DFT results

- V-Rh-Pd compound V2Rh3Pd3 (space group Pmmm, no. 47): r²SCAN energy of formation -0.28 eV per atom
- antifluorite Rb2S (space group Fm-3m): HSEsol energy of formation -1.12 eV per atom [lab value: formation enthalpy = -362 kJ/mol (298 K, thermochemical tables)]
- HfZrO3S (space group P21/c, no. 14): r²SCAN energy of formation -3.25 eV per atom
- CrIr3 (space group Pm-3m): r²SCAN energy of formation -0.25 eV per atom